Calculated properties

## AlPO4 in Fmmm
r²SCAN results
volume: 18.3 Å3/atom
experiment: AlPO4 (P3121): volume = 12.86 Å³/atom (diffraction)

## Ba$_{2}$UO$_{2}$(PO$_{4}$)$_{2}$ in No. 2
r²SCAN results
average on-site IFC (Ba): 85 N/m
average on-site IFC (U): 730 N/m
average on-site IFC (P): 995 N/m
average on-site IFC (O): 301 N/m

## NaTl$_{2}$NbSe$_{4}$ in No. 121
vdW-DF-cx results
formation enthalpy: -0.75 eV atom⁻¹

## AgZr2TeO8 in C2/m
r²SCAN results
spacing between the uppermost valence band and the next one of like spin: 0.08 eV

## LuOBr in No. 129
GGA-PBEsol results
minimum optical phonon frequency ω$_{min}$ at the Γ point (imaginary modes negative): 60.77 cm^-1
average lattice thermal conductivity at 300 K: 4.265 W/m-K
lattice thermal conductivity κ$_{⊥}$ (normal to c) at 300 K: 6.212 W/m-K
κ$_{L}$ along the c axis at 300 K: 0.373 W/m-K
lattice thermal conductivity (κ$_{xx}$ + κ$_{yy}$ + κ$_{zz}$)/3 at 300 K with one isotope per element: 4.290 W/m-K

## Sc$_{2}$Co$_{2}$Ge in No. 71
r2SCAN+SOC results
total spin magnetisation (μ₀M_spin): 0.15 T

## Mg$_{2}$InNbO$_{6}$ in No. 146
r²SCAN results
B$_{0}$: 164 GPa

## LaCo6Sn4 in P-6m2
r²SCAN results
La atomic magnetic moment μ(La): -0.06 μ_B